Computed values

La3CuO2Se3 (space group Pnma, #62) by DFT (r2SCAN) → volume 21.0 Å³ per atom
Al2W2O7 (space group C2/m, #12), at 5 GPa by DFT-PBEsol → volume 10.5 Å³ per atom
Cr4CoNiB4 (space group Pmmm), +1% biaxial strain in the (100) plane by DFT (r2SCAN) → volume 8.7 Å³ per atom
Sr3CaBr8 (space group I4/mmm, #139), +1.5% uniaxial strain along [001] by DFT-PBEsol → volume 31.9 Å³ per atom
FeB-type LaSi by AM05 → volume 24.7 Å³ per atom [experiment: volume = 25.16 Å³/atom (diffraction)]
ZrSeTe (space group P3m1, #156), +1.2% biaxial strain in the (0001) plane by rev-vdW-DF2 → volume 28.0 Å³ per atom
Mo2CoNiPt3 (space group I4mm) by DFT (r2SCAN) → volume 14.0 Å³ per atom
Hf2CuSi4 (space group Cmcm, #63) by DFT-PBEsol → volume 15.2 Å³ per atom
AgZnAlTe3 (space group Cm, #8) by r2SCAN+rVV10 → volume 29.6 Å³ per atom
Ba2PdBr6 (space group P21/c, #14) by r2SCAN+rVV10 → volume 32.1 Å³ per atom
RhVTe4 (space group P2/m, #10) by r2SCAN+rVV10 → volume 25.2 Å³ per atom
LaHO (space group P4/nmm, #129) by r2SCAN+rVV10 → volume 15.4 Å³ per atom
C16H16BLiO20 (space group I-4, #82) by r2SCAN+rVV10 → volume 9.9 Å³ per atom
MgIrRuFeC (space group Pmmm, #47) by hybrid DFT (HSE06) (remark: not the ground state) → volume 12.9 Å³ per atom
TiFeN (space group P4/nmm, #129), spins parallel by DFT (r2SCAN) (remark: doubtful) → volume 10.5 Å³ per atom
TiAuZnAl (space group Pmmm, #47) by DFT (r2SCAN) → volume 15.6 Å³ per atom
Cm3AsS2 (space group Immm) by DFT (r2SCAN) → volume 23.7 Å³ per atom
Ca2RhZn (space group P21/m, #11) by DFT (r2SCAN) → volume 23.9 Å³ per atom
CrTiNbN3 (space group P3m1, #156), +0.75% biaxial strain in the (10-10) plane by DFT-PBEsol → volume 9.5 Å³ per atom
Sr(N3)2 (space group Fddd, #70) by hybrid DFT (HSE06) → volume 15.2 Å³ per atom
TiSnO4 (space group I41md) by DFT (r2SCAN) → volume 11.3 Å³ per atom
Li3NpAs2 (space group P-3m1) by DFT (r2SCAN) → volume 18.1 Å³ per atom
zincblende ScP by DFT (r2SCAN) → volume 26.0 Å³ per atom [experiment: ScP (Fm-3m): volume = 18.74 Å³/atom (diffraction)]
In6S7 (space group P21/m) by rev-vdW-DF2 → volume 23.3 Å³ per atom [experiment: volume = 22.86 Å³/atom (diffraction)]
NiFe2Br8 (space group C2/m, #12) by r2SCAN+U+rVV10 → volume 29.2 Å³ per atom
La3MoO7 (space group P212121, #19) by r2SCAN+U → volume 14.9 Å³ per atom
SrIn (space group R-3m, #166), started as R-3m by PET-OMAD-S (machine-learned potential) → volume 35.2 Å³ per atom
TlInSe2 (space group Fd-3m, #227) by DFT (r2SCAN) → volume 26.9 Å³ per atom [experiment: TlInSe2 (I4/mcm): volume = 27.77 Å³/atom (diffraction)]
CaYTeSe (space group R3m, #160) by r2SCAN+rVV10 → volume 27.2 Å³ per atom
LiInSn2Br6 (space group R3, #146) by r2SCAN+rVV10 → volume 32.4 Å³ per atom
stibiotantalite (TaSbO4) by DFT (r2SCAN) → volume 13.6 Å³ per atom [experiment: TaSbO4 (Pnna): volume = 13.37 Å³/atom (diffraction)]
OsSbTe (space group P21/c, #14) by r2SCAN+rVV10 → volume 22.4 Å³ per atom